Computed values

zinc-blende GaAs (space group F-43m) by PET-OMAD-S (machine-learned potential) => incompressibility 64 GPa [experiment: bulk modulus = 75.5 GPa]
Fe2Ni2ZnB4 (space group Immm) by DFT (r2SCAN) => maximum atomic magnetic moment μ$_{max}$ 1.96 μ_B, saturation magnetic polarisation J$_s$ 0.59 T, spin polarization ratio at the Fermi energy (absolute value) 25 %, E(lowest non-FM order) − E(FM) 6.9 meV per magnetic atom
cubic Laves phase HfNi$_2$ by DFT (PBEsol) => density 12.37 g/cc, mean nearest-neighbor separation 2.552 angstrom, a-axis lattice constant 6.825 angstrom, Ni-site bond length averaged over the 6 nearest neighbours 2.413 angstrom [experiment: a = 6.906 Å (diffraction)]
triclinic Tl$_3$InCl$_6$ (space group P-1) by HSEsol => E$_{form}$ -1.1 eV atom⁻¹
(001)-oriented cubic Ti$_2$C surface, 8.6 Å thick film by DFT (PBEsol) => E$_{surf}$ 2.1 J/m2
YPtIn4 (space group Cmcm) by DFT (r2SCAN) => shear modulus G 31.9 GPa, Young's modulus 85 GPa
orthorhombic W$_3$B$_2$ (space group Cmmm) by DFT (r2SCAN) => net magnetization 0.0 μB per atom
orthorhombic SrBiO$_2$I (space group Cmcm) by r2SCAN, fully quasi-harmonic => fully quasi-harmonic mean linear thermal expansivity at room temperature computed with r2SCAN 20.0 10⁻⁶/K
EuMg2Bi2 (space group P-3m1) by r2SCAN+rVV10 => maximum atomic magnetic moment μ$_{max}$ 6.95 μ_B, saturation magnetic polarisation J$_s$ 0.00 T, E(lowest non-FM order) − E(FM) -1 meV per magnetic atom [experiment: saturation moment per atom = 1.36 μB (trigonal CaAl2Si2-type, single crystal, 2 K, SQUID magnetometry)]
Be2GaTi3 (space group P-3m1), (10-10) surface, 14.6 Å film by DFT (r2SCAN) => mean density of states in a window of roughly ±0.2 eV centred on E$_F$ 0.915 states/eV per atom
cubic NbRuSi (space group F-43m) by DFT (PBEsol) => mean density of states in a window of roughly ±0.2 eV centred on E$_F$ 1.184 states/eV per atom, ⟨v$_F$⟩ 3.208 10⁵ m/s, arithmetic mean of the Voigt and Reuss shear moduli 54.98 GPa, Hill-averaged Young's modulus 151.0 GPa, c$_{11}$ 252.8 GPa, c$_{12}$ 170.6 GPa
2H-GaP by PW91 => computed lowest direct band-gap energy E$_{dir}$ 1.256 eV [experiment: GaP (P63mc): band gap = 2.19 eV (nanostructure, film, 10 K, photoluminescence excitation)]
Sr3Rh(CN)3 (space group P63/m) by DFT (r2SCAN) => atomic volume 19 Å3/atom
CsAsI4 (space group Cmcm) by DFT (PBE) => net magnetization 0.0 μB per atom
monoclinic LiV$_4$O$_5$ (space group Pm) by r2SCAN+U (remark: the magnetic order is undecided) => maximum atomic magnetic moment μ$_{max}$ 2.09 μ_B, saturation magnetic polarisation J$_s$ 0.00 T, spin polarization ratio at the Fermi energy (absolute value) 0.0 %, E(lowest non-FM order) − E(FM) -231.7 meV per magnetic atom
Heusler YPd$_2$In by DFT (PBEsol) (remark: without LO-TO splitting) => highest Γ-point phonon frequency 175 1/cm
hexagonal CsZnSb (space group P-6m2) by r2SCAN+rVV10 => density 4.98 g/cc, E$_{hull}$ (compound itself excluded from the hull) -82 meV per atom, atomization energy per atom 2.26 eV atom⁻¹
rhombohedral ordered Hf$_{0.2}$Ti$_{0.8}$N (space group R-3m) by PET-OMAD-S (machine-learned potential) => E$_{form}$ -1.9 eV atom⁻¹
trigonal GeSi$_2$C$_3$ (space group P3m1), neutral vacancy on the germanium sublattice, supercell size: 24 atoms, reference: pure elements by DFT (LDA) (remark: doubtful: it includes the strain energy of another functional's geometry) => defect formation enthalpy ΔH$_f$ 6.6 eV
tetragonal Na$_2$SrSbH (space group I4/mcm) by r2SCAN+rVV10 => average effective mass of the heavier carrier 0.43 m_0, electron–hole directional contrast 10.3
trigonal HfO$_2$ (space group P3$_2$21) by r2SCANh => computed lowest direct band-gap energy E$_{dir}$ 5.862 eV [experiment: HfO2 (monoclinic, P21/c): smallest direct gap = 5.61 eV (powder, 300 K, diffuse reflectance)]
rhombohedral NaTaN$_2$ (space group R-3m) by DFT (PBEsol) => computed bandgap 1.3 eV
monoclinic Pt$_9$Au$_3$Cd$_4$ (space group Pm) by DFT (PBE) => density 17.14 g/cc, E$_{hull}$ (compound itself excluded from the hull) 33 meV per atom, atomization energy per atom 4.02 eV atom⁻¹, density of states at the Fermi level 0.56 per eV per atom
aluminum-doped 4H-SiC with a doping concentration of 10^18.3 cm⁻³, grown at 1500 °C, an anion share of 0.6 and a hydrogen pressure of 10^−1 bar by r2SCAN (remark: hydrogen from H2 or its compound with the anion, whichever gives it the lower chemical potential) => log₁₀ of the valence-band hole concentration in cm⁻³ 17.67, μ − μ$_{sat}$ -1.02 eV
orthorhombic Cs$_2$HfO$_3$ (space group Cmcm) by hybrid DFT (HSE06) => computed smallest direct band-gap energy E$_g$,dir 4.65 eV
cubic SnTe, at a pressure of 3 GPa by DFT (PBEsol) (remark: without LO-TO splitting) => highest Γ-point phonon frequency 60 1/cm [experiment: SnTe (rock salt, Fm-3m) at ambient pressure: zone-centre TO phonon = 3.2 meV (4 K)]
orthorhombic GdMoO$_3$ (space group Pnma) by DFT (r2SCAN) => E$_{form}$ -2.8 eV atom⁻¹
CsCl-type LiAg (space group Pm-3m), -1% biaxial strain parallel to (110) by PET-OMat-S (machine-learned potential) (remark: without LO-TO splitting) => highest Γ-point phonon frequency 323 1/cm
TlPaO4 (space group I41/a) by hybrid DFT (HSE06) => computed smallest direct band-gap energy E$_g$,dir 3.11 eV
rhombohedral BaHf(BO$_3$)$_2$ (space group R-3c) by DFT (r2SCAN) => E$_{form}$ -3.2 eV atom⁻¹
tetragonal Hf$_2$Au (space group I4/mmm) by DFT (PBEsol) => E$_{form}$ -0.5 eV atom⁻¹
orthorhombic IBr (space group Cmcm) by rev-vdW-DF2 => E$_{form}$ -0.1 eV atom⁻¹ [experiment: IBr (Cmc21): formation enthalpy = -2.5 kcal/mol (298 K)]